Ba₃Ca₂Bi₃ [P6₃/mcm] by r2SCAN+rVV10 => E_hull 56 meV atom⁻¹, cohesion energy 3.41 eV/atom, density of states at the Fermi energy 0.009 per eV per atom, bare Sommerfeld coefficient 0.16 mJ/(mol K²), crystallographic density D_x 5.97 g cm⁻³, SOC-corrected formation energy -1.046 eV/atom
Y₂Pd₅Ge₂ [P4/mmm] by DFT-r2SCAN => E_hull 12 meV atom⁻¹, cohesion energy 4.93 eV/atom, density of states at the Fermi energy 0.32 per eV per atom, bare Sommerfeld coefficient 6.75 mJ/(mol K²), crystallographic density D_x 8.92 g cm⁻³
K₂NaCu₂Br₆ [C2/m] by r2SCAN+rVV10 => E_hull 64 meV atom⁻¹, cohesion energy 3.00 eV/atom, density of states at the Fermi energy 0.38 per eV per atom, bare Sommerfeld coefficient 9.9 mJ/(mol K²), crystallographic density D_x 3.54 g cm⁻³
BaCaCuS3 [C2/m] by DFT-r2SCAN => E_hull 73 meV atom⁻¹, cohesion energy 4.47 eV/atom, density of states at the Fermi energy 0.49 per eV per atom, bare Sommerfeld coefficient 6.90 mJ/(mol K²), crystallographic density D_x 3.87 g cm⁻³
Bi₂SeI [R3̄m] by r2SCAN+rVV10 => E_hull 26 meV atom⁻¹, cohesion energy 2.65 eV/atom, density of states at the Fermi energy 0.02 per eV per atom, bare Sommerfeld coefficient 0.20 mJ/(mol K²), crystallographic density D_x 7.32 g cm⁻³, SOC-corrected formation energy -0.288 eV/atom
TaMo₄ [I4/mmm] by DFT-r2SCAN => E_hull 0.0 meV atom⁻¹, cohesion energy 6.21 eV/atom, density of states at the Fermi energy 0.37 per eV per atom, bare Sommerfeld coefficient 4.40 mJ/(mol K²), crystallographic density D_x 11.67 g cm⁻³, SOC-corrected formation energy -0.118 eV/atom
Y₃PdSn₃ [C2/m] by DFT-r2SCAN => E_hull 11 meV atom⁻¹, cohesion energy 4.65 eV/atom, density of states at the Fermi energy 0.45 per eV per atom, bare Sommerfeld coefficient 7.35 mJ/(mol K²), crystallographic density D_x 6.84 g cm⁻³, SOC-corrected formation energy -0.901 eV/atom
Ti₂AuGa₃ [Imm2] by DFT-r2SCAN => E_hull 56 meV atom⁻¹, cohesion energy 3.98 eV/atom, density of states at the Fermi energy 0.31 per eV per atom, bare Sommerfeld coefficient 4.44 mJ/(mol K²), crystallographic density D_x 8.75 g cm⁻³, SOC-corrected formation energy -0.445 eV/atom
Mg₃Ga₄Al₄ [Immm] by DFT-r2SCAN => E_hull 74 meV atom⁻¹, cohesion energy 2.84 eV/atom, density of states at the Fermi energy 0.31 per eV per atom, bare Sommerfeld coefficient 8.1 mJ/(mol K²), crystallographic density D_x 3.74 g cm⁻³
Er₂Au₂Sn [P4₂/mnm] by DFT-r2SCAN (remark: 4f levels left out) => E_hull 38 meV atom⁻¹, density of states at the Fermi energy 0.29 per eV per atom, bare Sommerfeld coefficient 3.35 mJ/(mol K²), crystallographic density D_x 12.48 g cm⁻³, SOC-corrected formation energy -0.943 eV/atom
BaSrSn₂Sb [Imm2] by r2SCAN+rVV10 => E_hull 106 meV atom⁻¹, cohesion energy 3.58 eV/atom, density of states at the Fermi energy 0.36 per eV per atom, bare Sommerfeld coefficient 4.25 mJ/(mol K²), crystallographic density D_x 5.41 g cm⁻³, SOC-corrected formation energy -0.805 eV/atom
Gd2PtBr2 [R-3m] by r2SCAN+rVV10 => E_hull 27 meV atom⁻¹, cohesion energy 5.19 eV/atom, density of states at the Fermi energy 0.28 per eV per atom, bare Sommerfeld coefficient 3.30 mJ/(mol K²), crystallographic density D_x 7.87 g cm⁻³, SOC-corrected formation energy -1.641 eV/atom
ScHf₂Rh₅ [Pbam] by DFT-r2SCAN => E_hull 18 meV atom⁻¹, cohesion energy 6.41 eV/atom, density of states at the Fermi energy 0.63 per eV per atom, bare Sommerfeld coefficient 11.92 mJ/(mol K²), crystallographic density D_x 11.97 g cm⁻³, SOC-corrected formation energy -0.919 eV/atom
YRh₁₂B₆ [R3̄m] by DFT-r2SCAN => E_hull 56 meV atom⁻¹, cohesion energy 6.02 eV/atom, density of states at the Fermi energy 0.73 per eV per atom, bare Sommerfeld coefficient 32.9 mJ/(mol K²), crystallographic density D_x 9.74 g cm⁻³
MnSn₂SbS₅ [Cmc2₁] by r2SCAN+rVV10 => E_hull 118 meV atom⁻¹, cohesion energy 3.65 eV/atom, density of states at the Fermi energy 0.13 per eV per atom, bare Sommerfeld coefficient 2.70 mJ/(mol K²), crystallographic density D_x 4.48 g cm⁻³, SOC-corrected formation energy -0.469 eV/atom
Fe₄Ni₅Pt₂ [C2/m] by DFT-r2SCAN => E_hull 107 meV atom⁻¹, cohesion energy 4.95 eV/atom, density of states at the Fermi energy 0.72 per eV per atom, bare Sommerfeld coefficient 18.7 mJ/(mol K²), crystallographic density D_x 11.31 g cm⁻³, SOC-corrected formation energy -0.103 eV/atom
V₅Mo [P3̄m1] by DFT-r2SCAN => E_hull 3 meV atom⁻¹, cohesion energy 4.89 eV/atom, density of states at the Fermi energy 1.12 per eV per atom, bare Sommerfeld coefficient 15.78 mJ/(mol K²), crystallographic density D_x 7.05 g cm⁻³
RhCu₂Zn [I4̄m2] by DFT-r2SCAN => E_hull 53 meV atom⁻¹, cohesion energy 3.84 eV/atom, density of states at the Fermi energy 0.35 per eV per atom, bare Sommerfeld coefficient 3.32 mJ/(mol K²), crystallographic density D_x 9.80 g cm⁻³
FeCo7 [Immm] by DFT-r2SCAN => E_hull 1 meV atom⁻¹, cohesion energy 4.77 eV/atom, density of states at the Fermi energy 0.83 per eV per atom, bare Sommerfeld coefficient 15.60 mJ/(mol K²), crystallographic density D_x 8.78 g cm⁻³
Ni₂MnTe₃ [C2/m] by DFT-r2SCAN => E_hull 64 meV atom⁻¹, cohesion energy 3.49 eV/atom, density of states at the Fermi energy 0.66 per eV per atom, bare Sommerfeld coefficient 9.30 mJ/(mol K²), crystallographic density D_x 6.89 g cm⁻³, SOC-corrected formation energy -0.262 eV/atom
NiSn₄ [P4/mmm] by DFT-r2SCAN => E_hull 88 meV atom⁻¹, cohesion energy 3.54 eV/atom, density of states at the Fermi energy 0.42 per eV per atom, bare Sommerfeld coefficient 4.95 mJ/(mol K²), crystallographic density D_x 7.49 g cm⁻³, SOC-corrected formation energy 0.008 eV/atom
cubic ReO₃ by DFT-r2SCAN => E_hull 0.0 meV atom⁻¹, cohesion energy 5.78 eV/atom, density of states at the Fermi energy 0.21 per eV per atom, bare Sommerfeld coefficient 1.96 mJ/(mol K²), crystallographic density D_x 7.40 g cm⁻³, SOC-corrected formation energy -1.752 eV/atom; vs observed: Sommerfeld coefficient 2.8 mJ/(mol K²) (below 4 K, by quasi-adiabatic calorimetry, on a single crystal), density 7.43 g/cm³, formation enthalpy -593.27 kJ/mol (298 K)
GeNb₂Se₆ [C2/m] by r2SCAN+rVV10 => E_hull 122 meV atom⁻¹, cohesion energy 4.41 eV/atom, density of states at the Fermi energy 0.37 per eV per atom, bare Sommerfeld coefficient 7.83 mJ/(mol K²), crystallographic density D_x 5.87 g cm⁻³
Sc₆SnAs₂S₃ [C2/m] by DFT-r2SCAN => E_hull 63 meV atom⁻¹, cohesion energy 5.17 eV/atom, density of states at the Fermi energy 0.37 per eV per atom, bare Sommerfeld coefficient 10.4 mJ/(mol K²), crystallographic density D_x 4.40 g cm⁻³, SOC-corrected formation energy -1.672 eV/atom